First-principles data

According to r²SCAN+U, MgV2O4 in I4_1/a has a volume per atom of 10.7 Å³/atom. As measured, MgV2O4 (Fd-3m) has a volume of 10.66 Å³/atom (diffraction).